compound & symmetry & experimental value & method & remark & result \\
\hline
MgFeV(P2O7)2 & P1 & - & r²SCAN+U & - & volume dependence of the magnetic moment, ∂ln m/∂ln V 0.05; bulk modulus of elasticity 65.4 GPa \\
Sb3 Sc4 & I-43d, no. 220 & - & r²SCAN & - & volume dependence of the magnetic moment, ∂ln m/∂ln V 0.74; bulk modulus of elasticity 75.3 GPa \\
Lu & P63/mmc & bulk modulus = 47.6 GPa (hcp, 300 K) & r²SCAN & - & volume dependence of the magnetic moment, ∂ln m/∂ln V 0.10; bulk modulus of elasticity 48.7 GPa \\
YTiAu4 & P4/mmm & - & r²SCAN & - & volume dependence of the magnetic moment, ∂ln m/∂ln V 2.51; bulk modulus of elasticity 129 GPa \\
Pd2 Rh1 & I4/mmm, no. 139 & - & r²SCAN & - & volume dependence of the magnetic moment, ∂ln m/∂ln V 1.00; bulk modulus of elasticity 198 GPa \\
Au1 Si2 Y2 & C2/m, no. 12 & - & r²SCAN & - & volume dependence of the magnetic moment, ∂ln m/∂ln V 2.03; bulk modulus of elasticity 98.5 GPa \\
Sc5RhIn4 & P4/mmm & - & r²SCAN & - & volume dependence of the magnetic moment, ∂ln m/∂ln V 0.56; bulk modulus of elasticity 79.6 GPa \\
Mn1 Ni9 Sn2 & P4/mmm, no. 123 & - & r²SCAN & - & volume dependence of the magnetic moment, ∂ln m/∂ln V 1.00; bulk modulus of elasticity 182 GPa \\
Ca2PdAuN & P4/mmm & - & r²SCAN & - & volume dependence of the magnetic moment, ∂ln m/∂ln V 1.75; bulk modulus of elasticity 77.1 GPa \\
Co1 O12 S3 Ti1 & Cc, no. 9 & - & r²SCAN+U & - & volume dependence of the magnetic moment, ∂ln m/∂ln V -0.02; bulk modulus of elasticity 57.6 GPa \\
Mn1 Zn5 & Cm, no. 8 & - & r²SCAN & - & volume dependence of the magnetic moment, ∂ln m/∂ln V 0.87; bulk modulus of elasticity 87.2 GPa \\
V6Cr2Al & C2/m & - & r²SCAN & - & volume dependence of the magnetic moment, ∂ln m/∂ln V 5.99; bulk modulus of elasticity 124 GPa \\
Ba2MnReO6 & Fm-3m & - & r²SCAN+U & - & volume dependence of the magnetic moment, ∂ln m/∂ln V 0.24 \\
TmCoGe & Pnma & - & r²SCAN & 4f moments left out & volume dependence of the magnetic moment, ∂ln m/∂ln V 2.85; bulk modulus of elasticity 103 GPa \\
YNi2Ga2 & P4/nmm & - & r²SCAN & - & volume dependence of the magnetic moment, ∂ln m/∂ln V 2.44 \\
B4 Dy1 Fe1 & Pbam, no. 55 & - & r²SCAN & 4f moments left out & volume dependence of the magnetic moment, ∂ln m/∂ln V 2.88; bulk modulus of elasticity 197 GPa \\
Co4 Mg1 Ti1 & F-43m, no. 216 & - & r²SCAN & - & volume dependence of the magnetic moment, ∂ln m/∂ln V 1.16; bulk modulus of elasticity 149 GPa \\
ordered CrAs0.5P0.5 & Pmmn, no. 59 & - & r²SCAN & - & volume dependence of the magnetic moment, ∂ln m/∂ln V 0.86; bulk modulus of elasticity 104 GPa \\
Cu1 Sb1 V1 & P4/nmm, no. 129 & - & r²SCAN & - & volume dependence of the magnetic moment, ∂ln m/∂ln V 2.81; bulk modulus of elasticity 95.5 GPa \\
Ga5 Mn1 Ni6 & Cmmm, no. 65 & - & r²SCAN & - & volume dependence of the magnetic moment, ∂ln m/∂ln V 0.38; bulk modulus of elasticity 171 GPa \\
Cr1 Si2 Zr1 & Pbam, no. 55 & - & r²SCAN & - & volume dependence of the magnetic moment, ∂ln m/∂ln V 3.62; bulk modulus of elasticity 134 GPa \\
Eu3Ni6Si2 & Im-3m & - & r²SCAN & - & volume dependence of the magnetic moment, ∂ln m/∂ln V -0.02; bulk modulus of elasticity 96.6 GPa \\
Co2 Sb2 Sc1 Ti1 & Pmn2_1, no. 31 & - & r²SCAN & - & volume dependence of the magnetic moment, ∂ln m/∂ln V 14.0; bulk modulus of elasticity 129 GPa \\
Au1 Ga1 Mn1 & P-6m2, no. 187 & - & r²SCAN & - & volume dependence of the magnetic moment, ∂ln m/∂ln V 0.40; bulk modulus of elasticity 97.4 GPa \\
Co2VSn & Fm-3m & - & r²SCAN & - & volume dependence of the magnetic moment, ∂ln m/∂ln V 0.25; bulk modulus of elasticity 191 GPa \\
Mg3CoRh2Sn3 & P-62m & - & r²SCAN & - & volume dependence of the magnetic moment, ∂ln m/∂ln V 3.64; bulk modulus of elasticity 100 GPa \\
Al2 Cu1 Ir2 Mn1 V2 & P-4m2, no. 115 & - & r²SCAN & - & volume dependence of the magnetic moment, ∂ln m/∂ln V 1.73; bulk modulus of elasticity 191 GPa \\
ErV2Ga4 & I4/mmm & - & r²SCAN & 4f moments left out & volume dependence of the magnetic moment, ∂ln m/∂ln V 2.21; bulk modulus of elasticity 103 GPa \\
Mg2 Sc1 Zr4 & Cmmm, no. 65 & - & r²SCAN & - & volume dependence of the magnetic moment, ∂ln m/∂ln V 4.07; bulk modulus of elasticity 58.3 GPa \\
Co1 Cu3 S4 & I-42m, no. 121 & - & r²SCAN & - & volume dependence of the magnetic moment, ∂ln m/∂ln V 1.74; bulk modulus of elasticity 87.4 GPa \\
FePt & Cm & FePt (L1_0 tetragonal, P4/mmm): bulk modulus = 231 GPa (300 K, high-pressure synchrotron powder XRD) & r²SCAN & - & volume dependence of the magnetic moment, ∂ln m/∂ln V 0.53; bulk modulus of elasticity 187 GPa \\